DFT results

Q: What does r²SCAN+rVV10 give for YScCl₃ (C2/m, #12)?
A: The static dielectric constant κ is 9.5.

Task: estimate the r²SCAN+D4 result for YBi₂O₃Cl₃ (Pmmn, #59).
Answer: static dielectric constant κ 22.8

In experiments on unstrained SnS2 (P-3m1), the static permittivity is 17.8 (in the basal plane).
Task: estimate the PBE+D3(BJ) result for 2H-SnS₂ (P3̄m1, #164) (+0.8% biaxial strain in the (0001) plane).
Answer: static dielectric constant κ 15.8

Task: estimate the r²SCAN result for α-Cs2MoO4 (Pnma).
Answer: static dielectric constant κ 7.3

Q: What does r²SCAN+rVV10 give for WPo₃O₉ (P3̄, #147)?
A: The static dielectric constant κ is 30.8.

Task: estimate the r²SCAN result for InVO₄ (I4₁/a, #88).
Answer: static dielectric constant κ 20.0

Task: estimate the GGA-PBEsol result for YLuV₂O₈ (I4̄m2, #119).
Answer: static dielectric constant κ 11.7

In the lab, KF (Fm-3m) shows a static permittivity of 5.39 (NaCl structure, 200 K).
Task: estimate the GGA-PBE result for KF (Fm-3m).
Answer: static dielectric constant κ 6.4